crystal, symmetry, functional, mean atomic volume [Å^3/atom], expt.
D022 TaAl3, I4/mmm, DFT-PBEsol, 16, "volume = 15.75 Å³/atom (293 K, diffraction)"
KLuHf2O6, P21/m, DFT-PBE, 13, -
ZrNbSiGe, "Pmm2, No. 25", MACE-MPA-0 (machine-learned potential), 17, -
VSn3S6Se2, "P2/m, No. 10", PBE+D3(BJ), 22, -
Ag, -, DFT-PBE, 18, volume = 16.87 Å³/atom (diffraction)
intermetallic La2LiAg3, "R-3m, No. 166", PET-OMAD-S (machine-learned potential), 22, -
yttrium silicide (YSi2), "R-3m, No. 166", DFT-r2SCAN, 21, YSi2 (P6/mmm): volume = 17.53 Å³/atom (diffraction)
Cl2OF4, "C2, No. 5", vdW-DF3-opt2, 15, -
RbBF4, I41/amd, DFT-PBE, 16, RbBF4 (Pnma): volume = 15.61 Å³/atom (diffraction)
iron thorium nitride (FeTh2N4), "I4/mmm, No. 139", DFT-r2SCAN, 14, -
KAg2NbS4, Pma2, r²SCAN+rVV10, 28, -
lanthanum silver telluride (LaAgTe2), "P-3m1, No. 164", DFT-r2SCAN, 32, -
LaPd2, P6/mmm, DFT-r2SCAN, 23, -
intermetallic Rb4Pb3Sn, "P-43n, No. 218", r²SCAN+rVV10, 44, -
α-GeTe, R3m, DFT-PBE, 28, GeTe (Fm-3m): volume = 27.16 Å³/atom (diffraction)
zinc selenide (ZnSe), -, rev-vdW-DF2, 24, volume = 22.55 Å³/atom (diffraction)